First-principles data

hybrid DFT (HSE06) predicts that orthorhombic cesium strontium iodide (space group Cmcm) has a theoretical least direct gap of 4.91 eV.

HSEsol predicts that monoclinic lanthanum borate (space group C2/c) has a theoretical least direct gap of 6.71 eV, a density of 5.35 g/cm³ and an energy above competing phases of -54 meV/atom. Experimentally, LaBO3 (high-temperature monoclinic, P21/m) has a density of 5.12 g/cm³ (X-ray density).

r²SCAN+rVV10 predicts that orthorhombic LiAgCuBr4 (space group Imma) has a theoretical least direct gap of 0.23 eV.

hybrid DFT (HSE06) predicts that monoclinic Cs2KTl3Cl6 (space group C2/m) has a theoretical least direct gap of 4.73 eV, a theoretical band gap with spin-orbit coupling of 4.26 eV and a theoretical least direct gap with spin-orbit coupling of 4.49 eV.

DFT (r2SCAN) gives Cu3Ta7O19 (space group P63/m) a theoretical least direct gap of 1.54 eV and a theoretical band gap with spin-orbit coupling of 1.36 eV.

B3LYP predicts that monoclinic CsSbS2 (space group P21/c) (remark: it relaxed far from the starting structure) has a theoretical least direct gap of 3.22 eV.

hybrid DFT (HSE06) gives monoclinic TlMgF5 (space group C2/c) a theoretical least direct gap of 5.26 eV, a theoretical band gap with spin-orbit coupling of 5.23 eV and a theoretical least direct gap with spin-orbit coupling of 5.25 eV.

hybrid DFT (HSE06) predicts that rhombohedral ordered Mg0.625Zn0.375Se2 (space group R-3) has a theoretical least direct gap of 2.48 eV.

hybrid DFT (HSE06) gives double perovskite strontium yttrium tantalate a theoretical least direct gap of 5.53 eV, a theoretical band gap with spin-orbit coupling of 5.46 eV and a theoretical least direct gap with spin-orbit coupling of 5.50 eV. As measured, Sr2YTaO6 (P21/c) has a band gap of 4.7 eV (powder, diffuse reflectance).

r²SCAN0 predicts that ceria (cerium dioxide) (space group Fm-3m) (at the r²SCAN equilibrium geometry) has a theoretical least direct gap of 4.70 eV. Experiment gives it a smallest direct gap of 3.27 eV (cubic fluorite, powder, UV-vis absorption).

r²SCAN+rVV10 gives triclinic NaLi2PuBr8 (space group P-1) a theoretical least direct gap of 0.35 eV and a theoretical band gap with spin-orbit coupling of 0.38 eV.

hybrid DFT (HSE06) predicts that tetragonal Cu2GaBS4 (space group I-4) has a theoretical least direct gap of 3.10 eV, a density of 4.23 g/cm³ and an energy above competing phases of 9 meV/atom.

hybrid DFT (HSE06) gives monoclinic Cu3(PO4)2·H2O (space group C2/c) a theoretical least direct gap of 3.72 eV.

r²SCAN+U gives RbMn3AlO8 (space group Cm) a theoretical least direct gap of 2.14 eV.

hybrid DFT (HSE06) gives Mg2GeSiN4 (space group Pmn21) a theoretical least direct gap of 4.00 eV, a density of 3.85 g/cm³ and an energy above competing phases of 54 meV/atom.

B3LYP gives orthorhombic palladium disulfide (remark: it relaxed far from the starting structure) a theoretical least direct gap of 2.93 eV.